## Mn5Si3 (P63/mcm), +1.5% biaxial strain in the (0001) plane
r²SCAN results
volume per atom: 11.2 Å^3/atom
lab value: unstrained Mn5Si3 (P63/mcm): volume = 12.38 Å³/atom (diffraction)

## Be$_{2}$Os$_{3}$V$_{3}$ (R32)
r²SCAN results
volume per atom: 12.3 Å^3/atom

## MoW$_{2}$NbSi$_{8}$ (P2/m), ε$_{biax}$ = +0.5% in the (010) plane
PET-OMAD-S (machine-learned potential) results
volume per atom: 13.7 Å^3/atom

## Al$_{4}$CuRu (I422)
GGA-PBE results
a-axis length: 5.991 Å
unit-cell parameter c: 5.167 Å
crystal density: 4.881 g/cm³
nearest-neighbor distance averaged over all atoms: 2.565 Å
shortest interatomic distance: 2.565 Å